Computed values

When Sc3Te2S2 (space group C2/m) is calculated with Eliashberg theory (on r2SCAN's linear response, with PBEsol's spin-orbit correction), the electronic heat capacity coefficient calculated with r2SCAN, after any correction for spin-orbit interaction is 6.11 mJ/(mol K²), the superconducting transition temperature from anisotropic Eliashberg theory in r2SCAN, including any correction for spin-orbit coupling is 0.0 K, the electron-phonon coupling parameter λ$_{el}$-ph is 0.24, the T$_{c}$ (iso. Eliashberg, r2SCAN, incl. any SOC correction) is 0.0 K, the r2SCAN λ⟨ω²⟩ with spin-orbit correction where applied is 128 meV² and the logarithmic average phonon frequency ω$_{log}$ is 19.4 meV.
We ran r2SCAN with HSE06 band edges on a Mg atom occupying a Lu lattice site (MgLu) in sodium lutetium sulfide (NaLuS$_{2}$) (space group No. 166) and found that its charge-state transition level (−/0) referenced to the VBM is 0.41 eV and its charge-state transition level (−/0) under the CBM is 2.87 eV.
We ran DFT (PBEsol) on ordered Al$_{0.5}$In$_{0.5}$VO$_{4}$ (space group No. 12) and found that its static dielectric constant is 9.4.
We ran DFT (r2SCAN) on manganese iron germanide (Mn$_{3}$Fe$_{2}$Ge$_{3}$) (space group No. 193) and found that its ΔH$_{f}$ is -0.14 eV per atom.
We ran r2SCAN+rVV10 on LiCl(100) on a RbLuSe$_{2}$(0001) substrate and found that its interfacial work of separation is 0.144 J/m², its shortest interatomic distance across the interface is 3.37 Å and its interface dipole Δ is 0.169 eV.
We ran r2SCAN with spin–orbit coupling on sodium barium copper sulfide (NaBa$_{2}$Cu$_{3}$S$_{5}$) (space group No. 12) and found that its band gap E$_{g}$ including spin-orbit coupling (r2SCAN) is 0.61 eV.
When niobium iridium phosphide (NbIrP) (space group No. 189) is calculated with DFT (r2SCAN), the number of 4d electrons per niobium atom in filled states is 4.4, the DOS-weighted average of E − E$_{F}$ over occupied Nb 4d states is -2.96 eV, the number of 5d electrons per iridium atom in filled states is 7.9, the DOS-weighted average of E − E$_{F}$ over occupied Ir 5d states is -3.87 eV, the number of 3p electrons per phosphorus atom in filled states is 3.5 and the DOS-weighted average of E − E$_{F}$ over occupied P 3p states is -5.80 eV.
We ran r2SCAN+rVV10 on amorphous Ge-Se-Te (31 at.% Se and 22 at.% Te, balance Ge) (remark: a learned potential made the glass) and found that its mean Born effective charge (BEC) on germanium atoms is 2.23 e, its mean Born effective charge (BEC) on selenium atoms is -2.20 e and its mean Born effective charge (BEC) on tellurium atoms is -1.61 e.
We ran rVV10 on Hg$_{3}$Cd$_{3}$S$_{2}$Se$_{4}$ (space group No. 1) and found that its calculated energy gap is 0.00 eV.
We ran r2SCAN+rVV10 on orthorhombic Bi$_{2}$Pt(100) surface (terminated by Bi over Bi and 2 Pt) and found that its isotropic surface stress f (tensile positive) is -0.5 N/m.
We ran DFT (r2SCAN) on Fe$_{2}$RhPd intermetallic (space group No. 123) and found that its Fe-3d N(E$_{F}$) per eV per Fe atom is 0.68, its Rh-4d N(E$_{F}$) per eV per Rh atom is 0.23 and its Pd-4d N(E$_{F}$) per eV per Pd atom is 0.13.
When Cr$_{2}$AsSe (space group No. 187) is calculated with DFT (r2SCAN), the product of resistivity and electron mean free path along the least favourable axis is 41.7 ×10⁻¹⁶ Ω m² and the spin polarization of the current is 100 %.
We ran r2SCAN+rVV10 on amorphous Ge30P10Se60 (remark: a learned potential made the glass; this method failed its lab check; its conductivities tend to be low) and found that its κ$_{AF}$ at 100 K is 0.137 W/(m K), its κ$_{AF}$ at 150 K is 0.147 W/(m K), its κ$_{AF}$ at 200 K is 0.152 W/(m K), its κ$_{AF}$ at 250 K is 0.154 W/(m K), its κ$_{AF}$ at 400 K is 0.157 W/(m K) and its κ$_{AF}$ at 500 K is 0.158 W/(m K).
When BaGeO$_{6}$S (space group No. 2) is calculated with DFT (r2SCAN), the density is 4.21 g/cm3, the energy above the convex hull of competing phases is 58 meV atom⁻¹ and the atomisation energy per atom is 5.06 eV per atom.
We ran r2SCANh on CaTaNF4 (space group C2/c) and found that its calculated energy gap is 2.89 eV.
When Zr4Se5S (space group C2/m) is calculated with DFT (r2SCAN), the g(E$_{F}$) is 0.24 per eV per atom.
We ran r2SCAN+U and HSE06 on PbMnO$_{4}$B (space group No. 62) and found that its frequency of the strongest IR mode is 1162 cm-1, its integrated intensity of the strongest infrared absorption band is 1899 km/mol, its ΣI_IR is 6435 km/mol and its max. polar LO freq. is 1342 cm-1.
When hafnium tantalum silicide (HfTaSi) (space group No. 129) is calculated with DFT (PBEsol), the lowest q = 0 optical phonon frequency ν$_{opt}$ (minus sign if imaginary) is 100.3 cm-1.
When Rb2SrCdAs2 (space group P-4m2) is calculated with DFT-LDA, the lowest q = 0 optical phonon frequency ν$_{opt}$ (minus sign if imaginary) is 56.90 cm-1.
When Zn$_{2}$GaAl$_{8}$ intermetallic (space group No. 12) is calculated with DFT (r2SCAN), the interband contribution to ε$_{2}$ at 3 eV is 7.5 and the interband contribution to ε$_{2}$ at 5 eV is 1.3.
When VRb$_{2}$Cl$_{3}$F (space group No. 71) (uniaxially strained by +1.6% along [001]) is calculated with hybrid DFT (HSE06) (remark: not the ground state), the maximum site-projected spin moment is 2.435 Bohr magnetons, the strain energy is 0.781 meV atom⁻¹ and the stress along the uniaxial loading direction (positive for tension) is 0.578 GPa.
We ran a learned potential, harmonic, on a structure that the potential relaxed and DFT didn't on HfTa2W2B12 (space group R-3m) and found that its lowest Γ-point optical phonon frequency from a machine-learned potential (negative if imaginary) is 150 cm-1, its ω$_{max}$(Γ) (MLIP, no LO-TO splitting) is 916 cm-1, its lowest phonon frequency at cell-doubling wavevectors from a machine-learning potential (negative if imaginary) is 99 cm-1, its imaginary soft-mode frequency from an ML potential (most negative value, 0 if none) is 0 cm-1, its upper limit of the phonon spectrum predicted by an ML potential is 926 cm-1 and its ⟨ω$_{ph}$⟩ (ML potential) is 507 cm-1.
When ScAlN$_{2}$(010) [wurtzite (10-10)] on a MgSiN$_{2}$(100) substrate is calculated with r2SCAN+rVV10, the interfacial work of separation is 3.99 J/m², the shortest interatomic distance across the interface is 1.82 Å and the interface dipole Δ is -1.98 eV.
When CuZnP (space group C2) is calculated with DFT (r2SCAN), the V/N is 15.5 A^3/atom.
We ran HSE06 with spin–orbit coupling on mobile holes (h⁺) in barium strontium telluride (Ba$_{2}$SrTe$_{3}$) (space group No. 164) and found that its Seebeck coefficient S at T = 600 K and doping concentration 1e+18 cm⁻³ is 559 μV K⁻¹, its Seebeck coefficient S at T = 600 K and doping concentration 1e+19 cm⁻³ is 362 μV K⁻¹, its Seebeck coefficient S at T = 600 K and doping concentration 1e+20 cm⁻³ is 177 μV K⁻¹ and its Seebeck coefficient S at T = 600 K and doping concentration 1e+21 cm⁻³ is 53 μV K⁻¹.
When a F atom occupying a Te lattice site (FTe) in ordered CdTe$_{0.5}$Se$_{0.25}$S$_{0.25}$ (space group No. 121) is calculated with r2SCAN+rVV10 with HSE06 band edges, the no-phonon line energy for hole trapping by the defect in charge state -1 is 0.87 eV, the lattice relaxation energy for hole capture by the -1 charge state is 0.46 eV, the mean phonon energy of the q → q + 1 hole-capture transition with q = -1 is 15 meV, the lower limit of the Huang-Rhys parameter for hole capture at q = -1 is 30.3, the classical barrier ΔE$_{b}$ for non-radiative hole capture in the -1 charge state is 0.09 eV and the photoluminescence peak energy for radiative recombination of a valence-band hole with the defect in charge state -1 is 0.41 eV.
We ran hybrid DFT (HSE06) on a Ni atom occupying a Cu lattice site (NiCu) in potassium copper sulfide (KCuS) (space group No. 62) (1 out of 8) and found that its substitution energy E$_{sub}$ is -0.05 eV.
When Nb$_{2}$W$_{3}$Mo$_{2}$ intermetallic (space group No. 166) is calculated with PBEsol with spin–orbit coupling, the (1/ρ)(dρ/dT) at room temperature is 0.38 % per K, the volume resistivity at 77 K is 0.65 μΩ·cm, the 8 nm wire resistivity at room temperature along the best of three axes is 15 μΩ·cm, the current-weighted carrier mean free path ℓ (300 K) is 18 nm, the Drude scattering time τ at room temperature is 20 fs and the electronic thermal conductivity LσT at room temperature (Wiedemann–Franz) is 130 W/(m K).
Measurements on V4O9 (orthorhombic, Pnma) find a density of 3.77 g/cm³ (X-ray density). We ran r2SCAN+U on vanadium oxide (V$_{4}$O$_{9}$) (space group No. 12) and found that its shear modulus μ is 36.5 GPa, its tensile modulus is 89.9 GPa, its lateral contraction ratio ν is 0.23, its density is 3.29 g/cm3, its incompressibility K is 45.5 GPa and its universal anisotropy is 1.4.
When Ti4Ge3Si (space group P21/m) is calculated with DFT (r2SCAN), the shear modulus μ is 84.9 GPa, the tensile modulus is 212 GPa, the lateral contraction ratio ν is 0.25, the density is 5.81 g/cm3, the incompressibility K is 140 GPa and the universal anisotropy is 0.43.
In experiments on MnGa4 (Im-3m), the ordered moment is 0.8 μB (for Mn, at 1.5 K, by neutron powder diffraction, on a polycrystal). We ran DFT-LDA on MnGa4 (space group Im-3m) and found that its N(E) within ~0.4 eV of E$_{F}$ is 0.517 states/eV per atom and its maximum site-projected spin moment is 0.895 Bohr magnetons.
We ran hybrid DFT (HSE06) on silver tin fluoride (AgSnF$_{5}$) (space group No. 15) and found that its calculated energy gap is 3.27 eV.